Computed values

Q: What does LAK give for cubic CrMo (Pm$\bar{3}$m)?
A: The cell volume per atom is 14.1 A^3/atom.

Task: estimate the DFT (r2SCAN) result for a cubic ScMo$_3$(110) slab (Pm$\bar{3}$n).
Answer: workfunction 3.88 eV

Q: What does r²SCAN+rVV10, averaged at 300 K give for hexagonal LiBaSb (P$\bar{6}$m2)?
A: The avg. m$_h$* is 0.32 m_0.

Task: estimate the DFT (r2SCAN) result for rhombohedral Rh$_2$O$_3$ (R$\bar{3}$c).
Answer: computed min. direct gap 1.20 eV
As measured, Rh2O3 (III, Pbca) has a band gap of 1.2 eV.

Q: What does DFT (LDA) give for D022 NbAl3 (I4/mmm)?
A: The D(E) averaged from about 0.2 eV below to about 0.2 eV above E$_F$ is 0.129 states/eV per atom.

Q: What does DFT (r2SCAN) give for ilmenite-type NiTiO$_3$?
A: The computed min. direct gap is 2.43 eV.

Q: What does r²SCAN+rVV10 give for monoclinic Ni$_2$TaTe$_3$ (P2$_1$/m)?
A: The spin polarization P of the electric current (P < 0 for minority spin) is 0.0 %, the RMS Fermi velocity v$_F$,rms is 2.99 10⁵ m/s, the lowest Drude plasma frequency in any crystal direction is 0.65 eV, the resistivity × mean free path (ρλ) is 42.9 10⁻¹⁶ Ω m², the ρ × λ (best axis) is 18.1 10⁻¹⁶ Ω m² and the worst-axis ρλ product is 278.8 10⁻¹⁶ Ω m².

Task: estimate the DFT (r2SCAN) result for Mg2OsSi (P63/mmc).
Answer: E$_f$ -0.27 eV atom⁻¹

Q: What does r²SCAN+U give for o-LuMnO$_3$?
A: The crystallographic density D$_x$ is 8.38 g/cm3.

Task: estimate the r²SCAN+rVV10 result for trigonal RbLa$_2$F$_7$ (P$\bar{3}$m1).
Answer: crystallographic density D$_x$ 5.22 g/cm3 and cohesive energy per atom 5.72 eV atom⁻¹

Q: What does a learned potential, quasi-harmonic to first order, on a structure that the potential relaxed and DFT didn't give for orthorhombic HfWAl (Imma)?
A: The coefficient of linear thermal expansion parallel to c at 300 K (machine learning force field) is 7.5 10⁻⁶/K.

Task: estimate the PBE+D3(BJ) result for a free-standing 2D crystal of monoclinic Ta$_2$PdS$_6$ (C2/m) (1 layer).
Answer: cleavage energy E$_{cl}$ 0.52 J/m^2

Q: What does PBEsol+DMFT at 600 K with a fixed double counting, paramagnetic give for tetragonal RbFeBeAs$_2$ (P4$_2$/mmc) (double counting: fixed, kelvin: 600)?
A: The DMFT mass renormalization is 3.3, the coefficient of the T-linear electronic heat capacity per formula unit in DMFT is 31.5 mJ/(mol K²), the maximum persistent local magnetic moment along one axis in the paramagnetic state (DMFT) is 2.0 Bohr magnetons and the maximum root-mean-square z component of the instantaneous local moment in DMFT is 2.45 Bohr magnetons.

Q: What does DFT (PBEsol) give for hexagonal CdS?
A: The unit cell dimension a is 4.131 Å, the cell length c is 6.721 Å, the crystallographic density D$_x$ is 4.831 g/cm3 and the mean nearest-neighbour (NN) spacing is 2.525 Å.
Experimentally, it has a = 5.83 Å and a density of 4.82 g/cm³ (hexagonal, 298 K).

Q: What does DFT (r2SCAN) give for trigonal Li$_3$Be$_2$O$_2$F$_3$ (P$\bar{3}$m1)?
A: The magnetic moment per atom is 0.00 Bohr magnetons per atom.

Q: What does DFT (r2SCAN) give for hexagonal IrB$_2$ (P6$_3$/mmc)?
A: The incompressibility is 295 GPa.

Task: estimate the hybrid DFT (HSE06) result for monoclinic Be$_2$Al$_2$Se$_5$ (C2).
Answer: computed bandgap 3.30 eV

Task: estimate the PET-MAD-S 1.6+D3(BJ) (machine-learned potential) result for a free-standing 2D crystal of tetradymite-type Sb$_2$SeTe$_2$ (2 layers).
Answer: cleavage energy E$_{cl}$ 0.35 J/m^2

Q: What does DFT (r2SCAN) give for tetragonal SrPd$_9$Sb$_2$P$_3$ (P4mm)?
A: The highest Γ-point phonon frequency without LO–TO splitting is 330 cm⁻¹, the wavenumber of the softest optical phonon is 43 cm⁻¹ and the frequency of Sr vibrating in phase with its periodic images is 147 cm⁻¹.

Q: What does hybrid DFT (HSE06) give for monoclinic SrBr$_2$ (C2/m)?
A: The computed min. direct gap is 5.43 eV.

Q: What does DFT (r2SCAN) give for RbK(BF4)2 (R-3m)?
A: The crystallographic density D$_x$ is 2.86 g/cm3, the energy above the convex hull of competing phases is 8 meV/atom and the cohesive energy per atom is 5.00 eV atom⁻¹.

Task: estimate the DFT (r2SCAN) result for monoclinic K$_2$NaBP$_2$ (C2/m).
Answer: cell volume per atom 27.1 A^3/atom
Experiment gives K2NaBP2 (C2/m) a volume of 27.16 Å³/atom (diffraction).

Task: estimate the VASP (PBEsol, Makov-Payne) result for fourfold vacancy beside La in HfO2 at Δμ(O) = −2 eV.
Answer: thermal ionisation energy of the first trapped electron 1.51 eV, first-electron lattice relaxation energy E$_{rel}$ 0.984 eV and effective U 0.544 eV

Q: What does DFT (r2SCAN) give for hexagonal Cs$_3$LiO (P6$_3$/mcm)?
A: The crystallographic density D$_x$ is 2.33 g/cm3, the energy above the convex hull of competing phases is 131 meV/atom, the cohesive energy per atom is 2.12 eV atom⁻¹ and the electronic DOS g(E$_F$) is 0.52 per eV per atom.

Task: estimate the r²SCAN+U fit to orders, mean field result for monoclinic Ba$_2$Co$_2$O$_5$ (Cc) (transition: Curie).
Answer: mean-field estimate of the Curie point from J$_{ij}$ fitted to spin-configuration energies 701 K

Q: What does DFT (r2SCAN) give for TiAsTe (Immm)?
A: The E$_f$ is -0.76 eV atom⁻¹.

Q: What does DFT (r2SCAN) give for orthorhombic Li$_3$IrH$_4$ (Cmcm)?
A: The crystallographic density D$_x$ is 4.89 g/cm3, the energy above the convex hull of competing phases is 10 meV/atom and the cohesive energy per atom is 3.13 eV atom⁻¹.

Task: estimate the r²SCAN+rVV10, from the optical spectrum result for tetragonal RaCdBiP (P4/nmm).
Answer: plasma frequency ω$_p$ of the free electrons 4.72 eV

Task: estimate the hybrid DFT (HSE06) result for barite-type CaSO$_4$.
Answer: computed min. direct gap 8.17 eV

Task: estimate the DFT (r2SCAN) result for RuSb (Pnma).
Answer: cell volume per atom 18.5 A^3/atom
Experiment gives it a volume of 18.15 Å³/atom (diffraction).

Task: estimate the hybrid DFT (HSE06) result for LiOH (P1).
Answer: computed min. direct gap 6.53 eV

Task: estimate the MACE-MPA-0 (machine-learned potential) result for ZnGeN2 (R-3m).
Answer: minimum optical phonon frequency ω$_{min}$ at the Γ point (imaginary modes negative) -94.47 cm⁻¹